DFT results

At the hybrid DFT (HSE06) level, a (010)-oriented Ta₂O₅ surface (C2/m, No. 12) (top layer Ta₂O₅, then Ta₂O₅, from the bulk band edges) shows a surface electron affinity of 3.85 eV. Measurements on Ta2O5 (phase not stated) find a surface electron affinity of 3.3 eV.
According to DFT-PBEsol, CaTiPb2O6 (F-43m) (on the lattice of CaZrPb2O6) (remark: doubtful: two programs disagree under PBEsol) has a computed band gap of 1.27 eV.
According to DFT (r2SCAN), Fe6GaSi (P4/mmm) has a reflectance (450 nm) of 52 %, a reflectance (550 nm) of 52 %, a reflectance (633 nm) of 53 % and a reflectance (650 nm) of 53 %.
According to DFT (r2SCAN), Au₈Ga₂Sn (C2/m, No. 12) has a colour CIELAB (L*) of 89, a colour CIELAB (a*) of -1, a colour CIELAB (b*) of 6 and a colour CIELAB (C*) of 6.
At the DFT (r2SCAN) level, marcasite-type NiSe₂ shows a volume of 17.9 Å³ per atom. As measured, NiSe2 (Pa-3) has a volume of 17.65 Å³/atom (diffraction).
At the PET-OMAD-S+D3(BJ) (machine-learned potential) level, Sb₃GaS₄Te₂ (Cm, No. 8) (remark: doubtful: this method may have relaxed the cell to another structure than the given one) shows a shear modulus (Hill average) of 21.37 GPa, a Young's modulus (Hill average) of 56.40 GPa and a highest zone-centre vibration of the computed cell of 270.4 cm⁻¹.
At the r²SCAN+rVV10 level, C₂H₄N₄ (Cc, No. 9) shows a mean electron mass of 10.00 electron masses.
According to r²SCAN+rVV10 with HSE06 band edges, Ni_Zn in ordered Hg₀.₅Zn₀.₅Se (I4̄2d, No. 122) has a zero phonon line (electron capture at charge +1) of 0.78 eV, a relaxation energy (electron capture at charge +1) of 0.21 eV, a mean phonon energy (electron capture at charge +1) of 18 meV, a lower bound on the Huang Rhys factor (electron capture at charge +1) of 12.1, a classical barrier to nonradiative capture (electron capture at charge +1) of 0.37 eV and an emission peak if radiative (electron capture at charge +1) of 0.56 eV.
According to hybrid DFT (HSE06), BiGaWO6 (P-31c) has a computed band gap of 2.57 eV.
At the r²SCAN+rVV10 level, the In (001)/Y₂C (101̄4) interface shows a work of separation of 1.78 J/m², a shortest distance across of 2.35 Å and a contact potential of 1.09 eV.
According to DFT (r2SCAN), Y₂FeCuC (P4/mmm, No. 123) has a states at the Fermi level per eV per atom of its element (Y 4d) of 0.50, a states at the Fermi level per eV per atom of its element (Fe 3d) of 0.39, a states at the Fermi level per eV per atom of its element (Cu 3d) of 0.075 and a states at the Fermi level per eV per atom of its element (C 2p) of 0.061.
According to DFT (r2SCAN), Zr5RhCu4 (P4/mmm) has a nearest neighbours (Zr–Cu) of 2.81 Å and a nearest neighbours (Zr–Rh) of 2.83 Å.
At the DFT (r2SCAN) level, YSc₃Se₂ (C2/m, No. 12) shows a net moment of 0.00 μB per atom.
According to r²SCAN+U, K₂CoCl₄F₂ (C2/m, No. 12) has a field gradient Vzz (K) of -0.84 ×10²¹ V/m², a field gradient's asymmetry (K) of 0.90, a quadrupole coupling size (K) of 1.23 MHz, a highest NQR line (K) of 0.692 MHz, a field gradient Vzz (Co) of -14.4 ×10²¹ V/m² and a field gradient's asymmetry (Co) of 0.32.
At the r²SCAN+U level, HgNiF₆ (R3̄, No. 148) shows a nearest neighbours (Ni–F) of 1.78 Å and a nearest neighbours (Hg–F) of 2.29 Å.
According to DFT (r2SCAN), La3Ta2N6 (I4/mmm) has a resistivity at 300 K (a) of 34 μΩ cm and a resistivity at 300 K (c) of 3800 μΩ cm.
According to the Boltzmann equation for a metal (on r²SCAN's electron-phonon coupling, with PBEsol's spin-orbit correction), HfTaZnGa₄Si (Pmm2, No. 25) (spin-orbit: if heavy) has a phonon-limited resistivity at 300 K of 15.71 μΩ cm, a phonon-limited resistivity at 300 K along the best direction in r2SCAN, with any correction for spin-orbit coupling of 10.53 μΩ cm, a ratio of the highest to the lowest resistivity by direction in r2SCAN, with any correction for spin-orbit coupling of 3.89, a mean free path of electrons at 300 K in r2SCAN, with any correction for spin-orbit coupling of 21.1 nm, a Drude lifetime of the electrons at 300 K in r2SCAN, with any correction for spin-orbit coupling of 28.3 fs and a resistivity at 300 K of a square wire 8 nm wide in r2SCAN, with any correction for spin-orbit coupling of 36.4 μΩ cm.
According to DFT-PBEsol, Zr₄Fe₂Pt₂Bi₃Sb (C2, No. 5) has a transverse speed of sound in a polycrystal of 2.355 km/s and an elastic Debye temperature of 285.9 K.
According to DFT-PBEsol, CuGaGe₂O₆ (R3, No. 146) (constrained to the CuGaSn₂O₆ lattice) (remark: without LO-TO splitting) has a top optical phonon of 551 cm⁻¹.
At the r²SCAN+rVV10 level, Sr2RhN (P4/mmm) shows a field gradient Vzz (Sr) of -14.4 ×10²¹ V/m², a field gradient's asymmetry (Sr) of 0.53, a quadrupole coupling size (Sr) of 106 MHz, a highest NQR line (Sr) of 17.3 MHz, a field gradient Vzz (Rh) of -17.7 ×10²¹ V/m² and a field gradient's asymmetry (Rh) of 0.00.
At the DFT (r2SCAN) level, Ga₂Al₂NSb₃ (P3m1, No. 156) shows a density of 4.912 g/cm³, a mean distance to the nearest neighbour of 2.392 Å, a lattice constant a of 4.074 Å, a lattice constant c of 13.47 Å and a mean distance from the Sb site to its 4 nearest neighbours of 2.601 Å.
According to HSEsol, Sn₂GeSTe₂ (P3m1, No. 156) (at 4 GPa) has a computed smallest direct gap of 0.279 eV.
According to r²SCAN+rVV10, a (001)-oriented Ba₈AgBi₅ surface (I4̄, No. 82) (top layer a half-occupied layer of Ag, then 2 Ba, from the bulk band edges) has a surface electron affinity of 2.27 eV.
According to vdW-DF2, TiCo7 (Fm-3m) (remark: doubtful: it includes the strain energy of another functional's geometry) has an energy of formation of -0.01 eV per atom.
At the r²SCAN+rVV10 level, AuBr (P42/ncm) (at 300 K) shows a frequency below which heat is carried (50%) of 36 cm-1 and a frequency below which heat is carried (90%) of 165 cm-1.
At the DFT-PBEsol level, Cs₂ZrBr₆ (P3̄m1, No. 164) shows a mean electronic relative permittivity of 3.731, a long-wavelength refractive index (mean over directions) of 1.931 and a birefringence (extraordinary less ordinary index) of -0.029.
At the DFT (r2SCAN) level, Zr2Ir3Si (R-3m) shows an interband ε2 (0.5 eV) of 58, an interband ε2 (0.75 eV) of 48, an interband ε2 (1 eV) of 40, an interband ε2 (1.25 eV) of 33, an interband ε2 (1.5 eV) of 30 and an interband ε2 (2 eV) of 22.
According to r²SCAN+rVV10, C₁₈H₁₆O₄ (P1̄, No. 2) has a mean electron mass of 5.90 electron masses.
According to DFT (r2SCAN), Sr₃N₂ (R3̄, No. 148) has an energy of formation of -0.63 eV per atom. Experimentally, Sr3N2 (phase not stated) has a formation enthalpy of -382 kJ/mol.
At the DFT (r2SCAN) level, Cu₂Au₃Zn₃ (P6̄2m, No. 189) shows an energy of formation of -0.14 eV per atom.
According to DFT (r2SCAN), the (Zr_Al–C_Al) defect complex in sapphire (Al₂O₃) (remark: C_Al–Zr_Al(0) has rearranged away from the named sites) has a transition level above valence band (+2/0) of 3.34 eV.
At the r²SCAN+rVV10 with HSE06 band edges level, the Cs₂SnCl₆ (110)/PbSe (110) heterojunction shows a valence offset (film less substrate) of -3.65 eV and a conduction offset (film less substrate) of -0.0412 eV.